Experimental results

| formula | unit cell volume, lab-measured |
|---|---|
| K5Li2EuF10 (Pnma, 72 atoms per cell, 295 K, diffraction) | 1093 Å³, or 15.18 Å³ per atom |
| Cs3CoI5 (Pnma, 36 atoms per cell, diffraction) | 1703 Å³, or 47.30 Å³ per atom |
| CePd2Al2 (tetragonal CaBe2Ge2 type, P4/nmm, Z = 2, powder X-ray diffraction) | 192.2 Å³, or 19.22 Å³ per atom |
| PaH8N2F7 (P21/c, 72 atoms per cell, 100 K, diffraction) | 663.8 Å³, or 9.22 Å³ per atom |
| YbAu4 (I4/m, 10 atoms per cell, diffraction) | 181.3 Å³, or 18.13 Å³ per atom |
| CaAl12O19 (hexagonal, P63/mmc, 64 atoms per cell) | 580.2 Å³, or 9.07 Å³ per atom |
| NaTl (NaTl type, Fd-3m, Z = 8) | 419.3 Å³, or 26.21 Å³ per atom |
| PuPd3 (AuCu3 type, Pm-3m, Z = 1) | 69.02 Å³, or 17.26 Å³ per atom |